Simulation summary

| compound | space group | system | functional | remark | result | expt. |
|---|---|---|---|---|---|---|
| CuHgNiF6 | #102 | - | r2SCAN+U | - | mean Bader charge (Cu) 1.47 e; mean Bader charge (Hg) 1.36 e; mean Bader charge (Ni) 1.52 e; mean Bader charge (F) -0.72 e | - |
| TaIr | Cmcm | - | LDA | - | volume 15.8 Å³ per atom | TaIr (Pmma): volume 15.47 Å³/atom (diffraction) |
| double perovskite Ca2ScNbO6 | - | - | r2SCAN | - | elastic constant (C11) 276 GPa; elastic constant (C12) 120 GPa; elastic constant (C13) 94.5 GPa; elastic constant (C22) 304 GPa; elastic constant (C23) 95.1 GPa; elastic constant (C33) 300 GPa | - |
| rock-salt CaS | Fm-3m | S 2p3/2 core level | HSE06 | - | binding energy from the valence band top 159.41 eV | - |
| Ca2Rh3IrSn4 | #115 | - | r2SCAN | - | absorption of a small sphere in water (400 to 700 nm) 27 μm²/μm³; absorption of a small sphere in water (700 to 1350 nm) 5.3 μm²/μm³ | - |
| SrZrO3(100) [Pm-3m] with a Ba2SnO4(001) [I4/mmm] overlayer | - | - | r2SCAN+rVV10 | - | work of separation 2.57 J/m²; shortest distance across 2.12 Å; interface dipole -1.14 eV | - |
| Ca4IrIn | #15 | - | r2SCAN | - | nearest neighbours (Ca–Ir) 2.88 Å; nearest neighbours (Ca–In) 3.29 Å | - |
| TiFe2Pt9 | #123 | - | r2SCAN | - | shear modulus 103 GPa; Young's modulus 271 GPa; Poisson ratio 0.32; density 17.9 g/cm³; hydrostatic bulk modulus 252 GPa; universal anisotropy index 0.27 | - |
| La5O2NS4 | C2/m | N vacancy | r2SCAN with HSE06 band edges | further charges may be stable | unpaired electrons (charge +3) 0.00; unpaired electrons (charge +2) 1 | - |
| KAgTe | #194 | at a temperature of 300 K | r2SCAN+rVV10 | - | median free path (heat carriers) 25 nm; median speed (heat carriers) 1.8 km/s; median lifetime (heat carriers) 12 ps | - |
| GaAlSb2 | #160 | - | HSEsol | - | computed least direct gap 1.04 eV; computed band gap with spin-orbit coupling 0.81 eV; density 4.97 g/cm³; energy above competing phases 3 meV/atom | - |
| Mg2B2O5 (magnesium pyroborate) | #2 | (01-1) facet, O-terminated, with Mg beneath, from the bulk band edges | r2SCAN | - | surface ionization energy 7.03 eV | - |
| beta-MoGe2 | I4/mmm | - | HSE06 | - | lowest optical phonon at the zone centre (negative if imaginary) 190.2 cm⁻¹ | - |
| hexagonal perovskite Ba5Ta4O15 | - | - | revPBE | - | formation energy -2.86 eV per atom | - |
| Zn2TeSe | P3m1 | Se on Zn's site, site 1b at 1/3 2/3 0.47 | r2SCAN+rVV10 with HSE06 band edges | further charges may be stable | unpaired electrons (charge +2) 0.00; unpaired electrons (charge +1) 1; unpaired electrons (charge 0) 0.00; unpaired electrons (charge -2) 0.00 | - |
| AuAlS2 | #49 | - | r2SCAN+D3(BJ) | - | computed band gap 1.65 eV | - |
| Y2MnPd4As3 | P-4m2 | - | r2SCAN | - | density of states within about 0.2 eV of the Fermi level 0.427 states/eV per atom; spin polarisation near the Fermi level 13.85 %; largest spin moment on one atom 4.126 μB | - |
| ScTaPd2Sn2 | #31 | - | r2SCAN | - | electron effective mass 0.74 electron masses | - |
| TlTaOBr4 | #5 | - | r2SCAN+rVV10 | - | field gradient Vzz (Tl) -2.98 ×10²¹ V/m²; field gradient's asymmetry (Tl) 0.21; field gradient Vzz (Ta) -61.7 ×10²¹ V/m²; field gradient's asymmetry (Ta) 0.06; quadrupole coupling size (Ta) 4733 MHz; highest NQR line (Ta) 1014 MHz | - |
| K2Mg2AsP | #99 | Mg(K), 1b position, fractional coordinates 0.5, 0.5, 0.28, optimal growth conditions for forming the defect | r2SCAN+rVV10 with HSE06 band edges | - | formation energy with Fermi level at valence band top (charge +1) -0.14 eV; formation energy with Fermi level at valence band top (charge 0) 1.37 eV; formation energy with Fermi level at valence band top (charge -1) 3.37 eV | - |
| Y6MgSi2S14 | P3 | - | r2SCAN + SOC | - | valence split off energy 0.10 eV; valence spin splitting 0.00 meV; valence spin splitting coefficient α 0.07 eV Å; conduction spin splitting 0.00 meV | - |
| Zn5In2S8 | #119 | electrons | HSE06 + SOC | - | Seebeck coefficient at 900 K (doping 1e+18 per cm³) -438 μV/K; Seebeck coefficient at 900 K (doping 1e+19 per cm³) -246 μV/K; Seebeck coefficient at 900 K (doping 1e+20 per cm³) -95 μV/K | - |
| PbCl4 (lead tetrachloride) | #15 | - | r2SCAN+rVV10 | - | elastic constant (C44) 9.3 GPa; elastic constant (C55) 5.0 GPa; elastic constant (C66) 8.6 GPa; elastic constant (C15) -2.1 GPa; elastic constant (C25) -0.8 GPa; elastic constant (C35) 3.4 GPa | - |
| Ca2CuFeO3S | #129 | neutral Vac(S), sulfur chemical potential at its upper limit | r2SCAN | - | formation energy 2.95 eV | - |
| Ca2Cu4AlGe3 | #115 | - | r2SCAN | - | wavelength (dip in reflectance) 460 nm; reflectance (dip in reflectance) 37 % | - |
| Zr6ZnIn | #200 | - | r2SCAN | - | unscreened plasma energy of free electrons 2.93 eV; lowest plasmon 15.82 eV; plasmonic quality −ε1/ε2 at 633 nm 0.41; sunlight absorbed by an opaque piece 32 %; daylight through a 10 nm film 21 %; mean interband ε2 from 800 to 2500 nm 67 | - |
| Ti9N | #65 | - | r2SCAN | - | bulk modulus 119 GPa | - |
| FrCmCl4 | #2 | - | r2SCAN+rVV10 shifted to the HSE06 gap | - | refractive index at long wavelengths 1.75; electronic permittivity 3.05; refractive index at 589 nm 1.77; birefringence at long wavelengths 0.029; birefringence at 589 nm 0.031; Abbe number 50 | - |
| Ti4Al7Ge | #2 | dopants on nearby sites | r2SCAN | - | shortest distance between the two Ge atoms 2.827 Å | - |
| Cu2Ga2SeS3 | #5 | electrons | r2SCAN + SOC | - | Seebeck coefficient at 300 K (doping 1e+18 per cm³) -258 μV/K; Seebeck coefficient at 300 K (doping 1e+19 per cm³) -98 μV/K; Seebeck coefficient at 300 K (doping 1e+20 per cm³) -28 μV/K | - |
| Er2OBr3 | C2/m | - | HSE06 | 4f levels left out | computed least direct gap 1.68 eV | - |
| CsK2IrO4 | #139 | - | r2SCAN | - | electron mass (in the ab plane) 1.3 m_e; electron mass (along c) 8.8 m_e | - |